Computed values

At the r²SCAN level, Ni14SiV in P4/mmm, No. 123 shows a field gradient Vzz (V) of -0.99 ×10²¹ V/m², a field gradient's asymmetry (V) of 0.00, a quadrupole coupling size (V) of 1.25 MHz, a highest NQR line (V) of 0.267 MHz, a field gradient Vzz (Si) of -0.37 ×10²¹ V/m² and a field gradient's asymmetry (Si) of 0.00.
According to MACE-MPA-0 (machine-learned potential), AuCu3-type LaSn3 has a volume of 28 Å³/atom. Experimentally, it has a volume of 27.17 Å³/atom (diffraction).
According to r²SCAN, cubic Li3Bi in Fm-3m has an elastic constant (C11) of 41.9 GPa, an elastic constant (C12) of 23.6 GPa and an elastic constant (C44) of 43.8 GPa.
According to HSE12, CaPd7 in Fm-3m, No. 225 has a volume of 16 Å³/atom.
At the r2SCAN+rVV10 shifted to the HSE06 gap level, P3ScSr3 in P21/c, No. 14 shows a refractive index at long wavelengths of 2.59, an electronic permittivity of 6.72, a refractive index at 589 nm of 2.99, a birefringence at long wavelengths of 0.085, a birefringence at 589 nm of 0.163 and an onset of direct absorption at 1 per μm of 2.36 eV.
At the GGA-PBEsol level, GaPd2 in I4/mcm, No. 140 shows a density of states within about 0.2 eV of the Fermi level of 0.392 states/eV per atom.
At the r²SCAN level, Ca8Cr3N8 in C2/m, No. 12 shows a bulk modulus of 81 GPa.
At the GGA-PBEsol level, Co6Ga5Ge in Cmmm, No. 65 (ferromagnetically ordered) shows a density of states within about 0.4 eV of the Fermi level of 0.583 states/eV per atom, a spin polarisation near the Fermi level of 20.24 % and a largest spin moment on one atom of 0.375 μB.